{"compound": "orthorhombic MgBa2As2", "space_group": "Cmc21", "system": "mobile holes (h⁺)", "method": "HSE06 + SOC", "Seebeck coefficient at 900 K (doping 1e+18 per cm³) [μV/K]": 644, "Seebeck coefficient at 900 K (doping 1e+19 per cm³) [μV/K]": 447, "Seebeck coefficient at 900 K (doping 1e+20 per cm³) [μV/K]": 259, "Seebeck coefficient at 900 K (doping 1e+21 per cm³) [μV/K]": 105}
{"compound": "triclinic AuSb2F12", "space_group": "P-1", "system": "(101) facet, top layer 2 F, then F", "method": "r²SCAN+rVV10", "moment within spheres of topmost atoms (Au) [μB]": 0.61}
{"compound": "amorphous La0.7Ta0.3O1.8/Ge interface", "method": "DFT (r2SCAN)", "remark": "a learned potential made the glass; this method failed its lab check", "insulator density [g/cm³]": 6.672, "insulator's optical permittivity": 4.055}
{"compound": "B2 SnTe", "measured": "SnTe (Fm-3m): longitudinal speed of sound 3.23 km/s (298 K), transverse speed of sound 1.838 km/s, mean speed of sound 2.066 km/s (polycrystal, 295 K, ultrasonic pulse-echo), Debye temperature 139 K (high-temperature constant value)", "method": "r²SCAN+rVV10", "remark": "metallic, and in good metals electrons carry most of the heat", "bulk over shear modulus": 7.60, "longitudinal sound speed [km/s]": 2.74, "transverse sound speed [km/s]": 0.92, "mean sound speed [km/s]": 1.04, "Debye temperature [K]": 102, "minimum lattice thermal conductivity [W/(m K)]": 0.27}
{"compound": "orthorhombic GaIn3N2As2", "space_group": "Amm2", "method": "PET-OMAD-S (machine-learned potential)", "lowest optical phonon at the zone centre (negative if imaginary) [cm⁻¹]": 47.79}
{"compound": "orthorhombic HgZnCdMgTe4", "space_group": "Pmm2", "method": "DFT (r2SCAN)", "volume [Å³ per atom]": 33.2}
{"compound": "tetragonal AgBaPTe4", "space_group": "I-4", "method": "MGGAC", "reflectance at 589 nm [%]": 17.93, "refractive index at 589 nm": 2.417, "extinction coefficient at 589 nm": 0.324, "refractive index at 193 nm": 1.848, "extinction coefficient at 193 nm": 1.430}
{"compound": "trigonal Ga2Zn2MgBa", "space_group": "P-3m1", "method": "r²SCAN+SOC", "density of states within about 0.2 eV of the Fermi level [states/eV per atom]": 0.420}
{"compound": "tetragonal AgSr3O4", "space_group": "P4/mmm", "method": "DFT (r2SCAN)", "states at the Fermi level [per eV per atom]": 0.10}
{"compound": "tetragonal Zn5MgCa4", "space_group": "P4/mmm", "method": "DFT (r2SCAN)", "remark": "metallic, and in good metals electrons carry most of the heat", "bulk over shear modulus": 1.62, "longitudinal sound speed [km/s]": 4.38, "transverse sound speed [km/s]": 2.55, "mean sound speed [km/s]": 2.83, "Debye temperature [K]": 297, "minimum lattice thermal conductivity [W/(m K)]": 0.65}
{"compound": "NiAl(110) on top of Al-terminated LiAlO2(101) (γ-LiAlO2 structure)", "method": "r²SCAN+rVV10 with HSE06 band edges", "electron barrier [eV]": 2.81}
{"compound": "orthorhombic Fe5Ti6", "space_group": "Immm", "method": "DFT (r2SCAN)", "mean Bader basin volume (Ti) [Å³]": 10.4, "mean Bader basin volume (Fe) [Å³]": 17.3}
{"compound": "amorphous ZrO2 with a crystalline HfMoC2 metal gate", "method": "r²SCAN with HSE06 band edges", "remark": "a learned potential made the glass; doubtful", "hole barrier [eV]": 3.822}
{"compound": "tetragonal Ru2WTa3", "space_group": "P4/mmm", "method": "DFT (r2SCAN)", "mean Bader basin volume (Ta) [Å³]": 13.8, "mean Bader basin volume (W) [Å³]": 18.1, "mean Bader basin volume (Ru) [Å³]": 18.5}
{"compound": "cubic Sn4CaBa", "space_group": "F-43m", "method": "DFT (r2SCAN)", "formation energy [eV per atom]": -0.45}
{"compound": "Rb2YBiTe4", "space_group": "P2/m", "method": "r²SCAN shifted to the HSE06 gap + SOC", "calculated onset above band gap [eV]": 0.09, "onset of direct absorption at 10 per μm [eV]": 1.90, "direct absorption at 589 nm [per μm]": 18, "efficiency of an ideal solar cell 0.5 μm thick by direct absorption [%]": 28.9}